DFT results

Within r2SCAN+rVV10, Y(CN₂)I [P2₁/m, #11] is found to have a calculated least direct gap of 3.17 eV. In the lab, B6P (R-3m) shows a = 5.992, c = 11.861 Å (rhombohedral, ceramic, hexagonal setting, powder X-ray diffraction) and a density of 2.6 g/cm³ (crystal or theoretical maximum density). Within DFT-PBEsol, boron subphosphide (B₆P) [R-3m, #166] is found to have a lattice constant a of 5.971 Å, a lattice constant c of 11.79 Å, a density of 2.622 g/cm³ and a mean distance to the nearest neighbour of 1.762 Å. Ba3(BO3)P [R3m] was studied in DFT-HSE06, where its calculated band gap equals 2.37 eV. In experiments on unstrained Rb (bcc, Im-3m), the resistivity is 12.5 μΩ cm (293.15 K). Within DFT-PBEsol, Rb [Im-3m] (-1.6% biaxial strain in the (001) plane) (remark: doubtful: the k-mesh, or the interpolation on it, may be too coarse) is found to have a phonon-limited resistivity at 300 K of 14.6 μΩ cm. Within DFT-r2SCAN, L21 Ni₂TaGa is found to have a density of 11.77 g/cm³, a cohesive energy of 5.39 eV/atom and a states at Fermi level of 0.48 per eV per atom. Experimentally, K2MnS2 (Ibam) has an ordered moment of 2.279 μB (orthorhombic K2MnS2 type, single crystal, for Mn, 4 K, single-crystal neutron diffraction). Within r2SCAN+rVV10, K2MnS2 [Ibam] is found to have a largest atomic moment of 4.03 μB, a magnetisation of 0.00 T and a lead of parallel spins over the best other order of -215 meV per magnetic atom. Within GW (G0W0@PBE), ordered AlAs₀.₅Sb₀.₅ [P-4m2, #115] (+0.75% equibiaxial strain in (001)) is found to have a calculated band gap of 1.30 eV. Within r2SCAN+D4, V₂Te₄O₁₃ [P2₁/c, #14] (remark: without LO-TO splitting) is found to have a highest zone-center phonon frequency of 971 cm-1. VRe₄B₃ [I4/mcm, #140] was studied in DFT-r2SCAN, where its shear modulus equals 114 GPa and its Young's modulus equals 310 GPa. Zr2TiTe2 [I4/mmm] was studied in r2SCAN+D4, where its net magnetic moment equals 0.00 μB/atom. Within DFT-PBE, Ti3Rh5 [Pbam] is found to have a density of 9.33 g/cm³, an energy above competing phases of -94 meV/atom, a cohesive energy of 6.34 eV/atom and a states at Fermi level of 0.53 per eV per atom. Y2CrO6 [I-42m] was studied in r2SCAN (on a learned potential's structures, which DFT didn't relax again where its forces were small, with any size correction from that potential's own relaxations), where its migration barrier for interstitial H equals 0.31 eV. Within PBEsol+D3, KSnP [P6₃/mmc, #194] is found to have a calculated band gap of 0.00 eV. A 2D form of lead(II) oxide (PbO) [Pmn2₁, #31] (1 monolayer) was studied in vdW-DF2, where its cleavage energy equals 0.27 J/m2. Nb₆SiTe [Pm-3, #200] was studied in DFT-r2SCAN, where its density equals 8.49 g/cm³, its energy above competing phases equals 47 meV/atom, its cohesive energy equals 6.03 eV/atom and its states at Fermi level equals 0.38 per eV per atom. CsCl-type ruthenium monosilicide was studied in PET-OMAD-S (machine-learned potential), where its bulk modulus equals 250 GPa. Within DFT-PBE, LiSrIn [Pnma] is found to have a volume of 28.4 Å³/atom. Within HSEsol, MgGe₂SiO₅ [P3m1, #156] (remark: doubtful: the step to a band edge, which was taken from another method's bands, may not hold here) is found to have a calculated band gap of 0.99 eV. ZrScN2 [P4/mmm] was studied in PET-OMAD-S (machine-learned potential), where its shear modulus (Hill average) equals 168.0 GPa, its Young's modulus (Hill average) equals 404.2 GPa, its highest zone-centre vibration of the computed cell equals 535.9 cm⁻¹, its energy of mixing from ZrN and ScN in the Fm-3m structure equals -44.19 meV/atom, its Poisson's ratio (Hill average) equals 0.203 and its longitudinal speed of sound in a polycrystal equals 8.694 km/s. Within a learned potential, quasi-harmonic to first order, on a structure that the potential relaxed and DFT didn't, Sc₄Hf₃Ga [P-6m2, #187] is found to have a mean linear thermal expansion at 300 K by a learned potential of 10.0 10⁻⁶/K, a mean linear thermal expansion from 300 to 1000 K by a learned potential of 10.3 10⁻⁶/K, a mean Grüneisen parameter at 300 K by a learned potential of 1.31, a thermal pressure coefficient at 300 K by a learned potential of 2.36 MPa/K, a thermal expansion along a at 300 K by a learned potential of 8.1 10⁻⁶/K and a thermal expansion along b at 300 K by a learned potential of 8.1 10⁻⁶/K. ordered Cd₀.₇₅Hg₀.₂₅S₀.₅Se₀.₅ [Pm, #6] was studied in PET-OMat-S (machine-learned potential), where its formation energy equals -0.50 eV/atom. Within DFT-r2SCAN, NdMg2Cd [Fm-3m] (remark: 4f moments left out) is found to have a net magnetic moment of 0.00 μB/atom. Within VASP (PBEsol), GaN:Mg (N_Mg = 10^15.5 cm⁻³, T_growth = 1150 °C, anion share = 0.8) is found to have an acceptor level of 0.218 eV. Within DFT-r2SCAN, EuZr2NbN4 [P63/mmc] is found to have a volume of 12.5 Å³/atom.